First-principles data

[r²SCAN] TaO₂ (No. 88): electron density-of-states effective mass = 5.7 m_e, effective DOS N_c (T = 300 K) = 3.4e+20 per cm³, spacing of the two lowest CBs = 0.00 eV, hole mass = 5.1 m_e, hole DOS effective mass = 5.9 m_e, effective density of states in the valence band at 300 K = 3.6e+20 per cm³
[r²SCAN] La₇Rh₂Ge₂ (No. 44): maximum ρλ over the transport axes = 56.0 ×10⁻¹⁶ Ω m², degree of spin polarization of the current = 30 %
[r²SCAN] Ba3NpO6 (C2/m): total magnetic moment per atom = 0.00 μB/atom
[r²SCAN] TmMoO4Br (P-1): elastic stiffness constant C11 = 104 GPa, elastic stiffness constant C12 = 26.9 GPa, elastic stiffness constant C13 = 39.9 GPa, elastic stiffness constant C22 = 140 GPa, elastic stiffness constant C23 = 26.7 GPa, elastic stiffness constant C33 = 123 GPa
[r²SCAN] ordered Sn₀.₇₅Ge₀.₂₅O₂ (No. 71): ε_∞ (r2SCAN) = 4.15
[HSE] Cu₃ZnNi₄O₁₂ (No. 204): calculated energy gap for one spin direction = 2.45 eV
[AM05] Y6CrIn2N3 (C2/m): total magnetic moment per atom = 0.37 μB/atom
[HSE] CaGa₂Se₂Te₂ (No. 66), biaxially strained by +1.2% in the (001) plane: calculated minimum direct band gap = 1.880 eV, harmonic mean of the directional hole effective masses = 0.537 m_e, total energy per atom referenced to zero strain = 2.026 meV/atom, average of the two in-plane principal stresses (tension taken as positive) = 0.919 GPa
[r²SCAN+rVV10] La₄ScSb₅ (No. 139): volume-normalized absorption cross section of a small nanosphere in water (400–700 nm) = 13 μm²/μm³, volume-normalized absorption cross section of a small nanosphere in water (700–1350 nm) = 4.8 μm²/μm³
[r²SCAN] SrN6 (Fddd), neutral N vacancy (3-fold site), 56-atom cell, N-rich: formation energy = 0.68 eV
[r²SCAN] ordered ReSTe₀.₇₅Se₀.₂₅ (No. 160), biaxially strained by +0.5% in the (0001) plane: wavenumber of the lowest-lying optical phonon at the Brillouin zone centre (negative if imaginary) = 93.18 cm-1
[GGA-PBEsol] galena (PbS): average volume per atom = 25.7 Å³ per atom [measured: volume 25.91 Å³/atom (150 K, diffraction)]
[r²SCAN] Sr₂Ca₃Si₄ (No. 14): μ_0M_s = 0.032 T, spin polarization at the Fermi level = -38 %
[MS0] LiLa2ReO6 (P21/c), neutral Re vacancy, 40-atom cell, from the pure elements (remark: doubtful: it includes the strain energy of another functional's geometry): formation energy = 1.29 eV
[HSE] V₃O₅ (No. 2): maximum absolute local magnetic moment on V (atomic-sphere integration) = 1.54 μB [measured: V3O5 (P2/c): ordered moment 1.05 μB (for V, 1.5 K, neutron powder diffraction)]
[r²SCAN+rVV10] Ra4SeS3 (Cmmm): energy above hull (E_hull) = 5 meV/atom, cohesive energy = 4.60 eV/atom, ρ = 6.12 g/cm^3, energy of formation including the spin-orbit interaction = -2.274 eV/atom